r2SCAN+rVV10 predicts that monoclinic Cs$_{3}$BP$_{2}$ in C2/c has a formation energy relative to the convex hull of 0.0 meV/atom, a cohesive energy of the solid of 3.21 eV atom⁻¹ and a volumetric mass density of 3.62 g/cm^3. In the lab, Cs3BP2 (phase not stated) shows a density of 3.548 g/cm³ (single crystal, calculated from X-ray cell). r2SCAN+D4 predicts that orthorhombic SiO$_{2}$ in Ibam (-3.6% biaxial strain in the (010) plane) (remark: without LO-TO splitting) has a highest-frequency Γ mode without LO–TO splitting of 1258 1/cm. Experiment gives unstrained SiO2 (P42/mnm) a highest zone-centre phonon of 966.2 cm⁻¹ (Raman). hybrid DFT (HSE06) predicts that orthorhombic BeB$_{7}$As$_{7}$Te in Pmm2 has a calculated band gap E$_{g}$ of 0.69 eV. DFT (r2SCAN) predicts that HfAuZn2 in Cmcm has a ρλ product along the least favorable axis of 25.4 ×10⁻¹⁶ Ω m². PET-OMat-S (machine-learned potential) gives ZnAlAsTe in R3m a frequency of the lowest Γ-point optical mode (negative values denote imaginary frequencies) of 52.10 1/cm, an average κ$_{L}$ at 300 K of 16.85 W/mK, a basal-plane (⊥ c) lattice thermal conductivity at T = 300 K of 17.66 W/mK, a c-axis phonon thermal conductivity κ$_{ph}$ at T = 300 K of 15.25 W/mK and a κ$_{l}$,avg (300 K, no isotope scattering) of 17.40 W/mK. DFT (r2SCAN) predicts that monoclinic Hf$_{5}$O$_{2}$N$_{5}$ in C2/m has a D(E$_{F}$) with spin-orbit interaction of 0.08 per eV per atom and a binding energy per atom relative to free atoms (SOC included) of 7.29 eV atom⁻¹. the study of adsorption in HSE06+D4 (starting from r2SCAN's structures) gives the WC-type ZrTe (11$\bar{2}$0) surface (remark: at this coverage) an energy of adsorption of hydrogen from D4-corrected HSE06 of -0.70 eV. SevenNet-0 (machine-learned potential) predicts that cubic MgHf$_{3}$N in Pm$\bar{3}$m has a frequency of the lowest Γ-point optical mode (negative values denote imaginary frequencies) of 81.62 1/cm. r2SCAN's bands fitted to HSE06's (with spin-orbit coupling) gives trigonal ordered MoTe$_{0.5}$Se$_{1.5}$ in P3m1 a band gap used in the calculation (HSE06 with spin-orbit coupling) of 1.05 eV. r2SCAN+rVV10 predicts that triclinic C$_{12}$H$_{36}$AgBiI$_{12}$N$_{4}$ in P$\bar{1}$ has an electron effective mass of 1.80 m_e. r2SCAN+rVV10 predicts that RbVSe2 in Fddd has a volume per atom of 30.3 Å^3/atom. DFT (r2SCAN) predicts that tetragonal BaAgIn$_{2}$Ge in I4mm has an intensity reflection coefficient at 450 nm of 60 %, an intensity reflection coefficient at 550 nm of 61 %, an intensity reflection coefficient at 633 nm of 59 % and an intensity reflection coefficient at 650 nm of 58 %. DFT-PBEsol predicts that TiFe2Si in Fm-3m has an E$_{f}$ of -0.80 eV atom⁻¹. hybrid DFT (HSE06) gives tetragonal MgZrRuAg in P4mm (remark: doubtful: it includes the strain energy of another functional's geometry) an E$_{f}$ of -0.35 eV atom⁻¹. r2SCAN+rVV10 gives monoclinic Hg$_{2}$BrF in Cm an E$_{f}$ of -0.86 eV atom⁻¹. DFT (r2SCAN) predicts that orthorhombic SrF$_{3}$ in Cmcm has a compression modulus of 64 GPa.